Computed values

CrF$_3$ (space group R$\bar{3}$c), start: r²SCAN | spin-polarised G0W0 from r²SCAN (with r²SCAN+U's spin-orbit coupling added) | G0W0 quasiparticle band gap including spin-orbit coupling (r2SCAN starting point): 5.92 eV | CBM exchange splitting Δ$_{ex}$ (G₀W₀/r²SCAN + SOC): 0.00 eV | r2SCAN+G0W0+SOC separation between the conduction band edge and the lowest unoccupied d state: 0.00 eV
C16H20CoO10 (space group P-1) | r²SCAN+rVV10 | electron density-of-states effective mass: 15 m₀ | effective density of states in the conduction band at 300 K: 1.4e+21 per cm³ | ΔE to next CB (same spin): 0.64 eV | energy offset to the CBM of the other spin channel: 0.68 eV | m$_h$*: 35 m₀ | m*$_{DOS}$,h: 8.6 m₀
NiFeMn$_2$N (space group P4/mmm) | DFT-r2SCAN | fractional change in magnetic moment per fractional change in volume: 0.48 | inverse volume compressibility: 169 GPa
CClN (space group I4mm), at 1.5 GPa | HSE06+D3 | average volume per atom: 20.8 A^3/atom [experiment: CClN (Pmmn) at ambient pressure: volume 21.63 Å³/atom (diffraction)]
Ru$_2$V$_2$Ge (space group I4/mmm) | DFT-r2SCAN | r2SCAN resistivity of a square wire of width 8 nm at 300 K: 37.9 uOhm cm
antiperovskite Mn3NiN (space group Pm-3m) | DFT-PBEsol | intrinsic resistivity at 300 K: 180.0 uOhm cm
BeZn3S3Se (space group R3m) | DFT-PBEsol | lowest zone-centre optic mode frequency (negative when imaginary): 85.08 cm⁻¹ | average electronic part of the relative permittivity: 6.183 | κ$_{ph}$ ∥ c at 300 K: 17.50 W m⁻¹ K⁻¹ | directionally averaged long-wavelength refractive index: 2.486 | n$_e$ − n$_o$: 0.005
Rh$_3$Y$_2$Ca (space group P4/mmm) | DFT-r2SCAN | bandwidth of hyperbolic dispersion: 0.00 eV | mean interband ε″ (800–2500 nm): 28
Rh$_4$ZrLa$_2$Ge$_3$ (space group P$\bar{4}$m2) | DFT-r2SCAN | spectral reflectance R(λ) at 450 nm: 43 % | spectral reflectance R(λ) at 550 nm: 48 % | spectral reflectance R(λ) at 633 nm: 47 % | spectral reflectance R(λ) at 650 nm: 46 %
SnBaO$_2$S (space group P4/mmm) | r²SCAN+rVV10 | ρ: 6.03 g cm⁻³ | energy relative to competing phases: 277 meV atom⁻¹ | cohesive energy: 4.79 eV per atom | DOS(E$_F$): 0.06 per eV per atom
ZrTaFe2 (space group P4/mmm), on the lattice of ZrTaRu2 | DFT-r2SCAN | lowest zone-centre optic mode frequency (negative when imaginary): 85.38 cm⁻¹
Al$_2$LaSb (space group P4/mmm), on the lattice of LaSn2Sb | DFT-PBEsol | density of states within about 0.2 eV of the Fermi energy: 0.605 states/eV per atom | average Fermi velocity: 6.275 10⁵ m/s
NpLi$_2$Br$_6$ (space group P$\bar{3}$1m) | r²SCAN+rVV10 | cohesive energy: 3.57 eV per atom | ρ: 4.79 g cm⁻³ | heat of formation with spin-orbit effects included: -1.671 eV per atom
K3SrF7 (space group Cm) | DFT-r2SCAN | distance to the convex hull: 82 meV atom⁻¹ | cohesive energy: 3.68 eV per atom | ρ: 2.60 g cm⁻³
SmCsSiS$_4$ (space group P2$_1$2$_1$2$_1$) | DFT-r2SCAN (remark: signs depend on the cell's orientation) | second-order nonlinear coefficient d$_{14}$: -0.70 pm/V
Ta$_4$H$_3$Se$_2$S$_6$ (space group P$\bar{6}$m2) | DFT-r2SCAN | bulk elastic modulus: 42 GPa